Formula & Space group & System & Theory & Remark & Result & experiment \\
\hline
LaY4Au & P4/mmm, #123 & - & HSE06 & doubtful: it relaxed to a cell whose proportions differ from the given one's by over 8% & density of electronic states g(E) within roughly 0.2 eV on either side of the Fermi level 1.175 states/eV per atom; G_Hill 22.16 GPa; E_VRH 56.71 GPa; elastic constant C11 77.21 GPa; elastic constant C12 28.19 GPa; elastic constant C13 29.26 GPa & - \\
Sc2PdAg & P4/mmm & - & WC & - & density of electronic states g(E) within roughly 0.2 eV on either side of the Fermi level 0.855 states/eV per atom; mean Fermi velocity ⟨v_F⟩ 4.477 10⁵ m/s & - \\
InZn2 & C2/m, #12 & - & rMS-RPBEl & - & density of electronic states g(E) within roughly 0.2 eV on either side of the Fermi level 0.286 states/eV per atom & - \\
chromium ditelluride (CrTe2) & Pnnm, #58 & (001) biaxial strain, ε = +0.5% & PBEsol+SOC & not the ground state & density of electronic states g(E) within roughly 0.2 eV on either side of the Fermi level 0.552 states/eV per atom; maximum spin magnetic moment on a single atom 2.336 μ_B; maximum on-site orbital magnetic moment (absolute value) 0.005 μ_B & - \\
ScRhAu2 & I4/mmm, #139 & - & PBEsol & - & density of electronic states g(E) within roughly 0.2 eV on either side of the Fermi level 0.364 states/eV per atom; mean Fermi velocity ⟨v_F⟩ 3.724 10⁵ m/s; G_Hill 71.55 GPa; E_VRH 188.7 GPa; elastic constant C11 240.9 GPa; elastic constant C12 157.1 GPa & - \\
Ta8Ru & I4/mmm, #139 & - & rev-vdW-DF2 & - & density of electronic states g(E) within roughly 0.2 eV on either side of the Fermi level 1.011 states/eV per atom & - \\
B2 AgSc & - & - & r2SCAN & - & density of electronic states g(E) within roughly 0.2 eV on either side of the Fermi level 0.705 states/eV per atom; mean Fermi velocity ⟨v_F⟩ 5.283 10⁵ m/s & - \\
Rb2IrO2F4 & C2/m & (110) surface, 15.5 Å film & LDA & - & density of electronic states g(E) within roughly 0.2 eV on either side of the Fermi level 0.566 states/eV per atom; spin polarization near the Fermi level 96.85 %; maximum spin magnetic moment on a single atom 0.402 μ_B & - \\
Cu3Te2 & Cmcm, #63 & in the Pd3Te2 lattice & r2SCAN & - & density of electronic states g(E) within roughly 0.2 eV on either side of the Fermi level 0.536 states/eV per atom & - \\
CaBe2Ge2-type UCo2P2 & - & - & PBEsol & doubtful & density of electronic states g(E) within roughly 0.2 eV on either side of the Fermi level 1.367 states/eV per atom; spin polarization near the Fermi level 84.42 % & - \\
Mg3PdZn & - & (110) film, thickness: approx. 9 Å, indexing: ordered cell, substitution: In for outermost Mg & mBEEF & - & density of electronic states g(E) within roughly 0.2 eV on either side of the Fermi level 0.357 states/eV per atom & - \\
CoAu2CuSn2 & Immm, #71 & under uniaxial strain of +0.75% in the [100] direction & PBEsol & not the ground state & density of electronic states g(E) within roughly 0.2 eV on either side of the Fermi level 0.640 states/eV per atom; spin polarization near the Fermi level -34.58 %; maximum spin magnetic moment on a single atom 0.921 μ_B; E_strained − E_unstrained 0.274 meV atom⁻¹; axial stress under uniaxial loading (tensile positive) 0.640 GPa & - \\
Cu2SiSe4 & I-42m, #121 & (101)-oriented surface, 14.2 Å thick layer & r2SCAN & - & density of electronic states g(E) within roughly 0.2 eV on either side of the Fermi level 0.729 states/eV per atom & - \\
Ba2Ag & Amm2, #38 & - & MS-B86bl & - & density of electronic states g(E) within roughly 0.2 eV on either side of the Fermi level 0.914 states/eV per atom; mean Fermi velocity ⟨v_F⟩ 3.314 10⁵ m/s & - \\
lanthanum monosilicide (LaSi) & Pnma, #62 & in the ZrSi lattice & HSE06 & - & density of electronic states g(E) within roughly 0.2 eV on either side of the Fermi level 0.545 states/eV per atom & - \\
RaCr2Bi2 & I4/mmm, #139 & (110) biaxial strain, ε = -1% & EV93 & - & density of electronic states g(E) within roughly 0.2 eV on either side of the Fermi level 0.559 states/eV per atom; maximum spin magnetic moment on a single atom 3.557 μ_B & - \\
RhAl & P2/m & - & r2SCAN+SOC & - & density of electronic states g(E) within roughly 0.2 eV on either side of the Fermi level 0.542 states/eV per atom & - \\
La2Al2Pb3Ge & P3m1, #156 & under uniaxial strain of -1.6% in the [11-20] direction & HSE06 & - & density of electronic states g(E) within roughly 0.2 eV on either side of the Fermi level 0.418 states/eV per atom; E_strained − E_unstrained 1.260 meV atom⁻¹; axial stress under uniaxial loading (tensile positive) -0.611 GPa & - \\
Sc3GeN & Pm-3m, #221 & at 12 GPa & LDA & - & density of electronic states g(E) within roughly 0.2 eV on either side of the Fermi level 0.486 states/eV per atom & - \\
Hf3TiC3N & Amm2, #38 & - & PBEsol & - & density of electronic states g(E) within roughly 0.2 eV on either side of the Fermi level 0.195 states/eV per atom & - \\
TlSe-type InGaSe2 & I4/mcm & - & r2SCAN & - & density of electronic states g(E) within roughly 0.2 eV on either side of the Fermi level 0.088 states/eV per atom & - \\
Ti2Cu7 & Fmmm & - & LDA & - & density of electronic states g(E) within roughly 0.2 eV on either side of the Fermi level 0.690 states/eV per atom & - \\
L21 MnCo2Al & - & (001) biaxial strain, ε_∥ = +1.6%, ε_⊥ = 0 & PBEsol & - & density of electronic states g(E) within roughly 0.2 eV on either side of the Fermi level 0.571 states/eV per atom; mean Fermi velocity ⟨v_F⟩ 1.591 10⁵ m/s; spin polarization near the Fermi level 76.99 %; maximum spin magnetic moment on a single atom 2.642 μ_B; E_strained − E_unstrained 8.059 meV atom⁻¹; mean in-plane stress (negative in compression) 6.917 GPa & - \\
Co2Ni3Al2 & C2/m, #12 & (100)-oriented surface, 11.2 Å thick layer & r2SCAN & - & density of electronic states g(E) within roughly 0.2 eV on either side of the Fermi level 0.612 states/eV per atom; spin polarization near the Fermi level -44.17 %; maximum spin magnetic moment on a single atom 1.928 μ_B & - \\
V4Au2CN & P-3m1, #164 & - & HSE06 & - & density of electronic states g(E) within roughly 0.2 eV on either side of the Fermi level 0.446 states/eV per atom & - \\
ScLaRu2Sn2 & P4mm, #99 & - & r2SCAN & - & density of electronic states g(E) within roughly 0.2 eV on either side of the Fermi level 0.542 states/eV per atom; free-carrier plasma energy averaged over all directions 2.738 eV; intraband plasma energy for polarisation parallel to the basal plane 2.984 eV; intraband plasma frequency ω_p (E ∥ c) 2.165 eV; orientationally averaged ρλ figure of merit 23.20 10⁻¹⁶ Ω m²; basal-plane resistivity scaling figure of merit (ρ_0λ) 19.18 10⁻¹⁶ Ω m² & - \\
Ti2GeN & P6_3/mmc, #194 & - & OFR2 & - & density of electronic states g(E) within roughly 0.2 eV on either side of the Fermi level 0.526 states/eV per atom & - \\
Nb2RuCo3 & R-3m, #166 & - & mBEEF & - & density of electronic states g(E) within roughly 0.2 eV on either side of the Fermi level 1.390 states/eV per atom & - \\
Ba2Ag2CoO2Se2 & I4/mmm, #139 & - & PBEsol & - & density of electronic states g(E) within roughly 0.2 eV on either side of the Fermi level 0.422 states/eV per atom; spin polarization near the Fermi level -77.85 %; maximum spin magnetic moment on a single atom 2.002 μ_B & ordered moment = 3.97 μB (for Co, 5 K, powder neutron diffraction) \\
Nb3TiC2N2 & Pmm2, #25 & in the Nb3VC2N2 lattice & r2SCAN & - & density of electronic states g(E) within roughly 0.2 eV on either side of the Fermi level 0.345 states/eV per atom & - \\
WZnAl2 & I-4m2, #119 & (001) biaxial strain, ε = +2% & r2SCAN+rVV10 & - & density of electronic states g(E) within roughly 0.2 eV on either side of the Fermi level 0.125 states/eV per atom; E_strained − E_unstrained 12.97 meV atom⁻¹; mean in-plane stress (negative in compression) 6.921 GPa & - \\
MgLa2Y & I-4m2, #119 & - & PBEsol & doubtful: the average over energy may be far from the value at the Fermi level itself, and can even change the other way & density of electronic states g(E) within roughly 0.2 eV on either side of the Fermi level 1.424 states/eV per atom & - \\